Calculated properties

Within HSE06, O6 Ra2 W1 Zn1 (#166) is found to have a computed band gap of 4.46 eV.

Within r²SCAN, ScW3Re2B4 (Pmmm) is found to have a bulk modulus of 318 GPa.

Ir1 Mn1 Na2 O6 (#12) was studied in r2SCAN+U, where its density equals 6.25 g/cm³ and its states at Fermi level equals 0.11 per eV per atom.

ScTh2PSe4 (C2/c) was studied in r2SCAN+rVV10, where its density equals 7.07 g/cm³, its energy above competing phases equals 76 meV/atom and its cohesive energy equals 5.79 eV/atom.

C1 Rh3 Y1 (#221) was studied in PBEsol, where its phonon-limited resistivity at 300 K equals 23.6 μΩ cm.

The (100) surface of A15 Mo3Si (Pm-3n) was studied in r²SCAN, where its work function equals 4.36 eV.

Lu2TiRe2Si4 (P21/c) was studied in PBE, where its volume equals 16.2 Å³/atom.

Ga1 N4 Sc2 Y1 (#65) was studied in LDA (remark: doubtful: it includes the strain energy of another functional's geometry), where its energy of formation equals -1.67 eV/atom.

Within r²SCAN, Co1 H4 Sc1 (#63) is found to have a density of 4.17 g/cm³, a cohesive energy of 3.44 eV/atom and a states at Fermi level of 0.29 per eV per atom.

Within r2SCAN, from the Fermi surface, Mn5Si3-type Zr5Si3 is found to have a mean plasma frequency of 2.78 eV.

Ag1 Li1 O2 (#62) was studied in r²SCAN, where its energy of formation equals -0.82 eV/atom.

rock-salt CsF (Fm-3m) (at 4 GPa) was studied in HSE06@PBE, where its computed band gap equals 7.48 eV. Measurements on CsF (Fm-3m) at ambient pressure find a band gap of 9.9 eV.

Within r2SCAN+rVV10, CrAsS (Pmn21) is found to have a net moment of 1.00 μB/atom.

cubic Laves phase CaAl2 was studied in optB88-vdW, where its density of states within about 0.2 eV of the Fermi level equals 0.476 states/eV per atom.

Within phonons alone in PBEsol, at 300 K, CsCl-type ScPt is found to have a mean free path of electrons at 300 K of 4.2 nm.

Be1 Cu1 Pd1 S3 (#105) was studied in r²SCAN, where its volume equals 16.8 Å³/atom.

Within VASP (PBEsol), (Be, Te)-codoped GaAs (10^20.3 and 10^18.2 cm⁻³, respectively) grown at 600 °C, an anion share of 0.55 and a hydrogen partial pressure of 10^0 bar (remark: in holes, at the solubility limit) is found to have a log10 of the doping limit per cm³ of 20.54.

Within r2SCAN+rVV10, Co1 Hf5 Lu1 Te2 (#38) is found to have a density of 12.37 g/cm³, an energy above competing phases of 77 meV/atom, a cohesive energy of 5.88 eV/atom and a states at Fermi level of 0.54 per eV per atom.

ordered CdTe0.25S0.75 (#8) was studied in PBEsol, where its longitudinal speed of sound in a polycrystal equals 3.797 km/s, its transverse speed of sound in a polycrystal equals 1.738 km/s and its elastic Debye temperature equals 194.5 K.

Cl2 Mn9 O8 (#12) was studied in r2SCAN+U, where its density equals 4.78 g/cm³ and its energy above competing phases equals 40 meV/atom.

B1 Na3 S3 (#155) was studied in PBE, where its density equals 1.87 g/cm³ and its cohesive energy equals 3.60 eV/atom.

Within PBEsol, AlBN2 (P3m1) (+1.2% biaxial strain in the (10-10) plane) is found to have a bulk modulus of 235 GPa.

Within HSE06, ordered Hg0.75Zn0.25Te (#215) is found to have a computed band gap of 0.49 eV.

Within r²SCAN, Au2 Y1 (#139) is found to have an energy of formation of -0.92 eV/atom. When it is measured, the formation enthalpy is -253.8 kJ/mol (high-temperature direct synthesis calorimetry).

Within r²SCAN, In (I4/mmm) (+1.5% biaxial strain in the (110) plane) is found to have a density of states within about 0.2 eV of the Fermi level of 0.405 states/eV per atom, a mean Fermi velocity of 16.20 10⁵ m/s, a Drude plasma energy (mean over directions) of 10.68 eV, a resistivity times mean free path, ρλ (mean over directions) of 7.377 10⁻¹⁶ Ω m² and a mean in-plane stress, positive in tension of -0.011 GPa. In experiments on unstrained In (I4/mmm), the plasma energy is 10.9 eV (unrestricted Drude plus two-Lorentz fit).

SrPb(CO3)2 (Cm) was studied in r²SCAN, where its volume equals 13.0 Å³/atom.

Within r²SCAN, Ru3Rh2Si5 (P4/mmm) is found to have a computed band gap of 0.00 eV.

Al1 Ga1 Pd2 Sr1 (#107) was studied in r²SCAN, where its density equals 6.49 g/cm³, its cohesive energy equals 4.02 eV/atom and its states at Fermi level equals 0.50 per eV per atom.

Al1 O8 Pt2 Ta1 (#71) was studied in r²SCAN, where its energy of formation equals -1.87 eV/atom.

Within r²SCAN, B1 Fe4 P1 (#26) is found to have a net moment of 1.38 μB/atom.

La1 Na1 O2 (#141) was studied in r²SCAN, where its static permittivity equals 19.5.

H1 Li1 S1 (#5) was studied in HSE06, where its computed least direct gap equals 4.94 eV.